{"compound": "HgPt3Al8", "space_group": "Pm-3m", "method": "PBEsol", "remark": "doubtful", "density of states within about 0.4 eV of the Fermi level [states/eV per atom]": 0.401}
{"compound": "Ca4MgAg", "space_group": "P4/mmm", "system": "neutral Ca interstitial, 24-atom cell", "method": "HSE06", "density of states within about 0.4 eV of the Fermi level [states/eV per atom]": 0.690}
{"compound": "Ba-Mg-Ga compound Ba₂Mg₂Ga", "space_group": "P1̄", "system": "silicon-on-gallium substitution, substitution level 1/6", "method": "HSE06", "density of states within about 0.4 eV of the Fermi level [states/eV per atom]": 0.511}
{"compound": "BaSr₂ZrAl₂O₉", "space_group": "P3̄m1", "system": "+1% (0001) biaxial strain, out-of-plane dimension fixed", "method": "HSE12+SOC", "density of states within about 0.4 eV of the Fermi level [states/eV per atom]": 0.350, "energy relative to the unstrained cell [meV/atom]": 2.780, "mean in-plane stress, positive in tension [GPa]": 3.667}
{"compound": "La₈PtAs₃Te₄", "space_group": "R3̄m", "system": "neutral tellurium vacancy (site 2 of 2), 32 atoms per supercell", "method": "HISS", "density of states within about 0.4 eV of the Fermi level [states/eV per atom]": 0.562}
{"compound": "Nb-Mo compound Nb₉Mo₇", "space_group": "Pm3̄m", "system": "chromium-on-molybdenum substitution (site 2 of 3), substitution level 1/14", "method": "r²SCAN", "density of states within about 0.4 eV of the Fermi level [states/eV per atom]": 0.773}
{"compound": "Sr-Co-Ga compound SrCoGa₅", "space_group": "P4/mmm", "system": "barium-on-strontium substitution, substitution level 1/4", "method": "PBEsol", "density of states within about 0.4 eV of the Fermi level [states/eV per atom]": 0.446}
{"compound": "Mo2RuPtSi2", "space_group": "P21/c", "system": "2 + 2 superlattice", "method": "HISS", "remark": "doubtful: the cell isn't fully relaxed", "density of states within about 0.4 eV of the Fermi level [states/eV per atom]": 0.390}
{"compound": "Y-Au-Al compound YAu₈Al₄", "space_group": "C2/m", "system": "neutral carbon interstitial, 26 atoms per supercell", "method": "r²SCAN", "density of states within about 0.4 eV of the Fermi level [states/eV per atom]": 0.293}
{"compound": "tin silicide (SnSi₁₅)", "space_group": "P3m1", "system": "neutral silicon vacancy (site 5 of 15), 64 atoms per supercell", "method": "r²SCAN", "density of states within about 0.4 eV of the Fermi level [states/eV per atom]": 0.088}
{"compound": "WMoRu2", "space_group": "P4/mmm", "method": "TM", "density of states within about 0.4 eV of the Fermi level [states/eV per atom]": 0.981}
{"compound": "magnesium palladium aluminum germanide (Mg₃PdAl₃Ge₂)", "space_group": "P6̄2m", "system": "arsenic-on-germanium substitution, dopant: As, 16.7%", "method": "PBEsol", "density of states within about 0.4 eV of the Fermi level [states/eV per atom]": 0.211}
{"compound": "Mg-Cu-Al compound MgCuAl", "space_group": "Imma", "method": "optB86b-vdW", "density of states within about 0.4 eV of the Fermi level [states/eV per atom]": 0.274}
{"compound": "C14 TaCo₂", "system": "manganese-on-tantalum substitution, substitution level 1/12", "method": "r²SCAN", "density of states within about 0.4 eV of the Fermi level [states/eV per atom]": 1.157, "spin polarisation near the Fermi level [%]": -17.99, "net spin moment of the cell [μB]": 41.21, "largest spin moment on one atom [μB]": 3.664}
{"compound": "Hf₆CN₅", "space_group": "R3̄", "method": "PBEsol", "density of states within about 0.4 eV of the Fermi level [states/eV per atom]": 0.232}
{"compound": "TaW2Mo8", "space_group": "C2/m", "method": "PBEsol", "density of states within about 0.4 eV of the Fermi level [states/eV per atom]": 0.546, "shear modulus (Hill average) [GPa]": 129.9, "Young's modulus (Hill average) [GPa]": 337.9, "Poisson's ratio (Hill average)": 0.300, "longitudinal speed of sound in a polycrystal [km/s]": 5.973, "transverse speed of sound in a polycrystal [km/s]": 3.192}
{"compound": "Sc₃SiSe₂", "space_group": "C2/m", "system": "Immm ordered phase", "method": "PBEsol", "density of states within about 0.4 eV of the Fermi level [states/eV per atom]": 0.350, "energy relative to the C2/c order [meV/atom]": 2.398}
{"compound": "6H-BaRuO₃", "system": "potassium-on-barium substitution (site 1 of 2), substitution level 1/6", "method": "r²SCAN", "density of states within about 0.4 eV of the Fermi level [states/eV per atom]": 0.647}
{"compound": "VMn2Al5", "space_group": "I4/mmm", "system": "neutral H interstitial, 32-atom cell", "method": "PBEsol", "density of states within about 0.4 eV of the Fermi level [states/eV per atom]": 0.523, "spin polarisation near the Fermi level [%]": -30.51, "net spin moment of the cell [μB]": 15.49, "largest spin moment on one atom [μB]": 2.105}
{"compound": "Mg-In-Ga compound Mg₆InGa₅", "space_group": "C2/m", "method": "HSE06", "density of states within about 0.4 eV of the Fermi level [states/eV per atom]": 0.295}
{"compound": "Pt-Ag compound PtAg₁₅", "space_group": "P6̄m2", "system": "neutral silver interstitial, 32 atoms per supercell", "method": "HSE06", "density of states within about 0.4 eV of the Fermi level [states/eV per atom]": 0.238}
{"compound": "Sc-Au-Al compound ScAuAl", "space_group": "P6̄2c", "method": "LDA", "density of states within about 0.4 eV of the Fermi level [states/eV per atom]": 0.462}
{"compound": "strontium indium oxide (Sr₃InO)", "space_group": "Pm3̄m", "system": "gallium-on-indium substitution, substitution level 1/8", "method": "HSE06", "density of states within about 0.4 eV of the Fermi level [states/eV per atom]": 0.537}
{"compound": "V₂Se₃Te", "space_group": "P6̄m2", "system": "constrained to the Mo₂Se₃Te lattice", "method": "PBEsol+SOC", "density of states within about 0.4 eV of the Fermi level [states/eV per atom]": 0.527, "largest spin moment on one atom [μB]": 0.974, "largest orbital moment on one atom, in size [μB]": 0.009}
{"compound": "Y₃IrCuNiAl₃", "space_group": "P6̄", "method": "LDA", "density of states within about 0.4 eV of the Fermi level [states/eV per atom]": 0.787}
{"compound": "Zr2CoNiBi2", "space_group": "P-4m2", "method": "r²SCAN+rVV10", "density of states within about 0.4 eV of the Fermi level [states/eV per atom]": 0.469}
{"compound": "U2AsN2", "space_group": "P-3m1", "experiment": "ordered moment 1.6 μB (for U, at 4 K, by neutron diffraction)", "method": "AM05", "density of states within about 0.4 eV of the Fermi level [states/eV per atom]": 1.722, "spin polarisation near the Fermi level [%]": 53.17, "largest spin moment on one atom [μB]": 1.262}
{"compound": "Y₆P₃TeS₂", "space_group": "C2/m", "method": "WC", "density of states within about 0.4 eV of the Fermi level [states/eV per atom]": 0.342}
{"compound": "Ta2Ni3PdAu2", "space_group": "I212121", "method": "PBEsol", "density of states within about 0.4 eV of the Fermi level [states/eV per atom]": 0.667, "highest zone-centre vibration of the computed cell [cm⁻¹]": 247.6, "energy relative to the C222 order [meV/atom]": -21.77}
{"compound": "nickel selenide (Ni₂Se₃)", "space_group": "R3̄c", "system": "neutral selenium interstitial, 30 atoms per supercell", "method": "optB86b-vdW", "density of states within about 0.4 eV of the Fermi level [states/eV per atom]": 0.626}
{"compound": "Pt-Mn compound PtMn", "space_group": "P4/mmm", "method": "MS-PBEl", "remark": "doubtful: the run may have ended in a false, metastable or unconverged electronic or spin state", "density of states within about 0.4 eV of the Fermi level [states/eV per atom]": 0.428}
{"compound": "Cu-Ru-Nb-Ir compound Cu₆Ru₆NbIr₃", "space_group": "P3m1", "method": "r²SCAN", "density of states within about 0.4 eV of the Fermi level [states/eV per atom]": 0.762, "energy of mixing from Cu3Ru3Ir2 and Cu3Ru3Nb2 in the P-3m1 structure [meV/atom]": 31.76}